DFT results

Within DFT-r2SCAN, MnN (space group F-43m) is found to have a bulk modulus of 157 GPa. Experiment gives MnN (I4/mmm) a bulk modulus of 173 GPa (powder, X-ray diffraction in a diamond anvil cell).
Within DFT-r2SCAN, Sc4SiTe3 (space group I4/mmm) is found to have a bulk modulus of 68 GPa.
Within DFT-r2SCAN, Zr2VMn3 (space group P63/mmc, no. 194) is found to have a bulk modulus of 78 GPa.
Within DFT-r2SCAN, Ac2Sn2O7 (space group Fd-3m) is found to have a bulk modulus of 163 GPa.
Sr3ZnNb2O9 (space group P-3m1) was studied in DFT-r2SCAN, where its bulk modulus equals 157 GPa.
Within DFT-r2SCAN, Mg3Ni2Ir3B (space group P-62m) is found to have a bulk modulus of 177 GPa.
RbNaZn2Sb2 (space group P-3m1, no. 164) was studied in r2SCAN+rVV10, where its bulk modulus equals 30 GPa.
Within PET-MAD-S 1.6 (machine-learned potential), Pt5InGe (space group P4/mmm) is found to have a bulk modulus of 169 GPa.
Within MACE-MPA-0 (machine-learned potential), NbCuAl (space group Imma) is found to have a bulk modulus of 136 GPa.
V4Mo3Al (space group P4/mmm, no. 123) was studied in DFT-r2SCAN, where its bulk modulus equals 213 GPa.
C2H6MnO6 (space group P21/c, no. 14) was studied in r2SCAN+U+rVV10, where its bulk modulus equals 25 GPa.
MgBeZn2Te4 (space group P3m1, no. 156) was studied in DFT-PBEsol, where its bulk modulus equals 48 GPa.
Within DFT-r2SCAN, Hf2ZrC2 (space group R-3m, no. 166) is found to have a bulk modulus of 164 GPa.
Within DFT-r2SCAN, Sc3NiRh2Ga3 (space group P-62m, no. 189) is found to have a bulk modulus of 129 GPa.
Within DFT-PBEsol, In4Al2PN5 (space group P3m1, no. 156) is found to have a bulk modulus of 129 GPa.
RuTaO4 (space group Cmmm) was studied in DFT-r2SCAN, where its bulk modulus equals 249 GPa.
Within DFT-r2SCAN, SrRhIrP2 (space group P3221, no. 154) is found to have a bulk modulus of 136 GPa.
NiRhSi4 (space group P4/mmm, no. 123) was studied in PET-OMAD-S (machine-learned potential), where its bulk modulus equals 160 GPa.
MnCoSn (space group I4mm, no. 107) was studied in HISS (remark: doubtful), where its bulk modulus equals 86 GPa.
ErCuGe (space group P63mc) was studied in DFT-r2SCAN, where its bulk modulus equals 100 GPa.
Ca2IrAu3Ga4 (space group P-4m2, no. 115) was studied in DFT-r2SCAN, where its bulk modulus equals 100 GPa.
Within DFT-r2SCAN, Laves phase Mg2Cu3Si is found to have a bulk modulus of 110 GPa.
BaLa2Pd9 (space group R-3m) was studied in DFT-r2SCAN, where its bulk modulus equals 114 GPa.
ZrPd2Si2 (space group Cmc21, no. 36) was studied in DFT-r2SCAN, where its bulk modulus equals 171 GPa.